{"compound": "orthorhombic mercuric oxide", "system": "ε = +1.5% along [100], all other strain components zero", "method": "HSE06@PBE", "calculated band-gap energy [eV]": 2.11, "lab value": "unstrained HgO (Pnma): band gap = 2.2 eV (at an unstated temperature)"}
{"compound": "C3H4KN3OS3", "space_group": "P-1", "method": "hybrid DFT (HSE06)", "calculated band-gap energy [eV]": 3.15}
{"compound": "monoclinic AlBN2", "space_group": "Cm, No. 8", "system": "under biaxial strain of -0.5% in the (010) plane", "method": "HSE12", "calculated band-gap energy [eV]": 4.06}
{"compound": "C22H28CoN2O10", "space_group": "P-1", "method": "hybrid DFT (HSE06)", "calculated band-gap energy [eV]": 3.18}
{"compound": "monoclinic Ca3Tl3SeS2Cl3", "space_group": "Cm, No. 8", "method": "DD-r²SCANH", "calculated band-gap energy [eV]": 3.97}
{"compound": "zinc-blende copper(I) bromide", "system": "structure relaxed at the r²SCAN level", "method": "LAK", "calculated band-gap energy [eV]": 1.18, "lab value": "band gap = 3.08 eV"}
{"compound": "Rb2ZrSi2O7", "space_group": "P21/m", "method": "hybrid DFT (HSE06)", "calculated band-gap energy [eV]": 6.28}
{"compound": "tetragonal PdV4S8", "space_group": "I-4m2, No. 119", "method": "hybrid DFT (HSE06)", "calculated band-gap energy [eV]": 0.00}
{"compound": "rhombohedral Cs2InGaF6", "space_group": "R-3m, No. 166", "method": "hybrid DFT (HSE06)", "calculated band-gap energy [eV]": 4.62}
{"compound": "1T-titanium diselenide", "space_group": "P-3m1, No. 164", "system": "+1.2% strain applied along the [1-100] axis", "method": "HSE06+D3(BJ)", "calculated band-gap energy [eV]": 0.00, "lab value": "unstrained TiSe2 (1T, normal (undistorted) phase, P-3m1): band gap = 0.08 eV (single crystal, ARPES)"}
{"compound": "hexagonal Sc3PdAuIn3", "space_group": "P-6, No. 174", "method": "DFT (r2SCAN)", "calculated band-gap energy [eV]": 0.00}
{"compound": "orthorhombic BeSiO3", "space_group": "Ibam, No. 72", "method": "hybrid DFT (HSE06)", "calculated band-gap energy [eV]": 7.55}